DFT results

## kagome FeGe
PBEsol+SOC results
magnetic moment per atom: 0.64 μB/atom
lab value: FeGe (P213): net moment = 0.5 μB/atom (on a bulk sample)

## Na6Mo10O33 (space group P-1)
HSE06 results
calculated energy band gap: 4.39 eV

## La5Ni2Bi (space group I4/mcm)
r²SCAN results
remark: elastically unstable
C11: 47.0 GPa
C12: 53.8 GPa
C13: 39.1 GPa
C33: 64.0 GPa
C44: 0.0 GPa
C66: 11.8 GPa

## Ca3BiBrCl2 (space group P4/mmm)
vdW-DF2 results
volume per atom: 33.4 Å³/atom

## melt-quenched amorphous Ge22Sb20Se25Te33
r²SCAN+rVV10 results
remark: a learned potential made the glass
high-frequency relative permittivity (ε∞): 14.9
static dielectric constant ε0: 34.6

## P-62m Pd2Si(10-10) on P63/mmc GaS(0001)
r²SCAN+rVV10 results
remark: this method failed a lab check: work of separation
work per unit area to separate the interface into two free surfaces: 0.73 J m⁻²

## Ta3CrB8 (space group P6/mmm)
r²SCAN results
mean imaginary part of the interband dielectric function from 800 to 2500 nm: 63

## VGeO4 (space group I-4), -1% uniaxial strain along [001]
PBEsol results
density of electronic states g(E) within roughly 0.2 eV on either side of the Fermi level: 0.450 states/eV per atom
spin polarization near the Fermi level: 99.97 %
highest spin moment of any atom: 0.738 μB
E(ε) − E(0): 0.263 meV/atom
uniaxial stress σ (positive in tension): -0.346 GPa